{"formula": "C₁₀H₁₂N₄O", "sg": "P2/c, No. 13", "xc": "HSE06", "calculated smallest direct gap [eV]": 2.47, "calculated Eg (with SOC) [eV]": 2.42}
{"formula": "Ba₂AcSbO₆", "sg": "R-3, No. 148", "xc": "r2SCAN", "calculated smallest direct gap [eV]": 4.75, "calculated Eg (with SOC) [eV]": 4.41}
{"formula": "Ba₃AgF₇", "sg": "Cmcm, No. 63", "xc": "HSE06", "calculated smallest direct gap [eV]": 4.80, "calculated Eg (with SOC) [eV]": 4.72}
{"formula": "GeSi₃O", "sg": "P3, No. 143", "xc": "HSE06", "calculated smallest direct gap [eV]": 1.47}
{"formula": "CdZn₃S₄", "sg": "P-43m, No. 215", "xc": "HSE06", "calculated smallest direct gap [eV]": 2.95, "measured": "Cd0.25Zn0.75S (alloy, P63mc): band gap 3.2 eV (film, optical absorption)"}
{"formula": "Y₃ScO₆", "sg": "R-3, No. 148", "xc": "r2SCAN", "calculated smallest direct gap [eV]": 5.20}
{"formula": "Sr₂NiWO₆", "sg": "I4/m, No. 87", "xc": "HSE06", "calculated smallest direct gap [eV]": 4.38, "calculated Eg (with SOC) [eV]": 4.30, "measured": "band gap 3.17 eV (powder, diffuse reflectance), optical gap 3.17 eV (from a Tauc plot for direct transitions, at room temperature, by diffuse reflectance, on a powder)"}
{"formula": "PON", "sg": "P32", "xc": "HSE06", "calculated smallest direct gap [eV]": 7.42, "calculated Eg (with SOC) [eV]": 7.16}
{"formula": "RbPt₃AlO₈", "sg": "Cm, No. 8", "xc": "HSE06", "calculated smallest direct gap [eV]": 3.00, "calculated Eg (with SOC) [eV]": 2.91, "calculated smallest direct gap including spin–orbit coupling (SOC) [eV]": 3.05}
{"formula": "BaSrAsH", "sg": "P63mc", "xc": "HSE06", "calculated smallest direct gap [eV]": 2.65, "calculated Eg (with SOC) [eV]": 2.41}
{"formula": "K₃(O₂)₂Cl", "sg": "Immm, No. 71", "xc": "r2SCAN", "calculated smallest direct gap [eV]": 0.50}
{"formula": "NbVF₆", "sg": "P-1, No. 2", "xc": "HSE06", "calculated smallest direct gap [eV]": 1.80}
{"formula": "beta-Gd₂Mo₃O₁₂", "sg": "P-42₁m, No. 113", "xc": "HSE06", "calculated smallest direct gap [eV]": 5.10}
{"formula": "AlMo4S8", "sg": "R3m", "xc": "HSE06", "calculated smallest direct gap [eV]": 1.11}
{"formula": "CaCl2-type CaBr2", "sg": "Pnnm", "xc": "HSEsol", "calculated smallest direct gap [eV]": 5.84}
{"formula": "Tl2ZrI4Br2", "sg": "C2/m", "xc": "HSE06", "calculated smallest direct gap [eV]": 2.56, "calculated Eg (with SOC) [eV]": 2.42, "calculated smallest direct gap including spin–orbit coupling (SOC) [eV]": 2.44}